Computed values

Task: estimate the r2SCAN result for Sr4Mg3Al in P4/mmm.
Answer: bare conduction-electron plasma energy Ep 3.96 eV, unscreened plasma energy (minimum over polarisation directions) 3.59 eV, lowest plasmon energy 9.54 eV, quasi-static Q_LSPR (−ε1/ε2) at 633 nm 0.38, solar energy absorption of an opaque layer 35 % and visible transmittance T_vis at a film thickness of 10 nm 37 %

Task: estimate the r2SCAN shifted to the HSE06 gap result for ordered Mg0.5Cd0.5S in P1.
Answer: optical absorption edge at 1 μm⁻¹ (direct transitions only) 2.99 eV, calculated onset energy in excess of the band gap Eg 0.06 eV, optical absorption edge at 10 μm⁻¹ (direct transitions only) 4.07 eV, α_dir(589 nm) 0.00 per μm and photovoltaic efficiency limit of a 0.5 μm film from direct optical transitions 4.6 %

Q: What does r2SCAN give for ordered Mg0.25Zn0.75Ag in P4/mmm?
A: The modulus of rigidity is 27.0 GPa, the E-modulus is 74.0 GPa, the Poisson ratio is 0.37, the density is 8.45 g cm⁻³, the K is 95.9 GPa and the universal elastic anisotropy (AU) is 10.

Task: estimate the PBEsol+U result for Sr2YWO6 in P2_1/c.
Answer: highest infrared-active longitudinal optical mode frequency 711 1/cm

Q: What does r2SCAN+rVV10 give for KSiSe3 in P-1?
A: The calculated bandgap energy is 1.80 eV.

Q: What does r2SCAN give for LaCo2Si2 in P2_1/c?
A: The mean atomic volume is 16.6 Å³/atom.
As measured, LaCo2Si2 (I4/mmm) has a volume of 16.27 Å³/atom (diffraction).

Q: What does r2SCAN give for Yb2AmNbO6 in Pc?
A: The niobium electric field gradient (Vzz) is -3.10 ×10²¹ V/m², the Nb-site field-gradient asymmetry parameter is 0.36, the magnitude of the Nb quadrupole coupling constant is 24.0 MHz and the highest Nb NQR frequency is 3.96 MHz.

Q: What does r2SCAN give for orthorhombic LaScO3 in Pnma?
A: The phonon cut-off frequency ν_max is 669 1/cm, the mean phonon frequency is 311 1/cm, the Debye temperature from the mean lattice vibrational frequency is 597 K, the maximum phonon gap is 72 1/cm, the vibrational zero-point energy is 57.9 meV/atom and the cv at 298 K is 0.436 J g⁻¹ K⁻¹.